Simulation summary

| crystal | space group | system | theory | result | expt. |
|---|---|---|---|---|---|
| NaCl-type potassium bromide (KBr) | - | - | PET-OMAD-S (machine-learned potential) | mean linear thermal expansion coefficient at 300 K 42.56 10⁻⁶/K; mean Grüneisen parameter at 300 K 1.642; heat capacity at constant pressure at 300 K 52.18 J/(mol K); entropy at 298.15 K 97.74 J/(mol K) | linear thermal expansion coefficient = 40 10⁻⁶/K (from volume expansion, one third of beta), Grüneisen parameter = 1.43 (adiabatic decompression), heat capacity = 52.4 J/(mol K) (300 K), standard entropy = 23.05 cal/(mol K) (298.16 K) |
| zircon-type LuVO4 | I41/amd | - | PBEsol | mean linear thermal expansion coefficient at 300 K 3.873 10⁻⁶/K; mean Grüneisen parameter at 300 K 0.694; heat capacity at constant pressure at 300 K 112.20 J/(mol K); entropy at 298.15 K 122.40 J/(mol K) | linear thermal expansion coefficient = 6.34 10⁻⁶/K (zircon, 298 to 1273 K, average over axes, high-temperature XRD) |
| BeHgS2 | P-4m2 | - | PBEsol | mean linear thermal expansion coefficient at 300 K 6.662 10⁻⁶/K; mean Grüneisen parameter at 300 K 0.817; heat capacity at constant pressure at 300 K 85.60 J/(mol K); entropy at 298.15 K 116.28 J/(mol K) | - |
| wurtzite aluminum phosphide (AlP) | P63mc | - | PET-MAD, harmonic (on a structure that the potential relaxed and DFT didn't) | ratio of the lowest phonon gap's upper edge to its lower (1 if there is no gap) by a learned potential 1; zero-point energy by a learned potential 56.9 meV per atom; vibrational entropy at 298 K by a learned potential 40.8 J/(mol K); harmonic heat capacity at 298 K by a learned potential 41.0 J/(mol K) | AlP (zincblende, F-43m): standard entropy = 47.3 J/(mol K) (298.15 K), heat capacity = 42 J/(mol K) (298.15 K) |
| tantalum molybdenum nitride TaMoN | P4/nmm | - | PET-OMAD-S (machine-learned potential) | lowest optical phonon at the zone centre (negative if imaginary) 119.2 cm⁻¹; mean linear thermal expansion coefficient at 300 K 4.395 10⁻⁶/K; mean Grüneisen parameter at 300 K 1.451; heat capacity at constant pressure at 300 K 61.44 J/(mol K); entropy at 298.15 K 66.42 J/(mol K) | - |
| yttrium copper selenide YCuSe2 | P3m1 | element: Cu | PBEsol, harmonic | ratio of the lowest phonon gap's upper edge to its lower (1 if there is no gap) by PBEsol 1; zero-point energy by PBEsol 26.3 meV per atom; vibrational entropy at 298 K by PBEsol 148.8 J/(mol K); harmonic heat capacity at 298 K by PBEsol 95.6 J/(mol K); mean frequency of Cu's vibrations by PBEsol 124 cm⁻¹; root-mean-square displacement of Cu along one axis at 298 K by PBEsol 0.112 Å | - |
| Heusler ScCu2In | Fm-3m | - | PBEsol | lowest optical phonon at the zone centre (negative if imaginary) 123.4 cm⁻¹; mean linear thermal expansion coefficient at 300 K 14.76 10⁻⁶/K; mean Grüneisen parameter at 300 K 1.950; heat capacity at constant pressure at 300 K 98.68 J/(mol K); entropy at 298.15 K 146.40 J/(mol K) | - |
| Ge1 Si3 | P3m1 | - | PBEsol | lowest optical phonon at the zone centre (negative if imaginary) 82.73 cm⁻¹; mean linear thermal expansion coefficient at 300 K 2.900 10⁻⁶/K; thermal expansion coefficient across the c axis at 300 K 2.743 10⁻⁶/K; thermal expansion coefficient along the c axis at 300 K 3.213 10⁻⁶/K; mean Grüneisen parameter at 300 K 0.455; heat capacity at constant pressure at 300 K 83.24 J/(mol K) | - |
| Hf-Ag-In compound HfAg2In | Fm-3m | - | PBEsol | lowest optical phonon at the zone centre (negative if imaginary) 112.0 cm⁻¹; mean linear thermal expansion coefficient at 300 K 12.90 10⁻⁶/K; mean Grüneisen parameter at 300 K 2.186; heat capacity at constant pressure at 300 K 100.88 J/(mol K); entropy at 298.15 K 178.88 J/(mol K) | - |
| rock-salt lead selenide (PbSe) | - | under an applied pressure of 4 GPa | PBE | mean linear thermal expansion coefficient at 300 K 13.48 10⁻⁶/K; mean Grüneisen parameter at 300 K 1.771; heat capacity at constant pressure at 300 K 50.06 J/(mol K); entropy at 298.15 K 97.26 J/(mol K) | PbSe (Fm-3m) at ambient pressure: heat capacity = 12.003 cal/(mol K) (298 K), standard entropy = 102.5 J/(mol K) (298.15 K, evaluated compilation); PbSe (NaCl type, Fm-3m) at ambient pressure: Grüneisen parameter = 1.65; PbSe (rock-salt, Fm-3m) at ambient pressure: linear thermal expansion coefficient = 19.5 10⁻⁶/K (300 K) |
| cesium lithium gold sulfide CsLiAu2S2 | Cmme | - | PBEsol, harmonic | ratio of the lowest phonon gap's upper edge to its lower (1 if there is no gap) by PBEsol 1; zero-point energy by PBEsol 29.1 meV per atom; vibrational entropy at 298 K by PBEsol 250.8 J/(mol K); harmonic heat capacity at 298 K by PBEsol 139.8 J/(mol K) | - |
| B3 beryllium selenide (BeSe) | - | under an applied pressure of 4 GPa | PBEsol | mean linear thermal expansion coefficient at 300 K 5.269 10⁻⁶/K; mean Grüneisen parameter at 300 K 0.764; heat capacity at constant pressure at 300 K 38.44 J/(mol K); entropy at 298.15 K 41.86 J/(mol K) | - |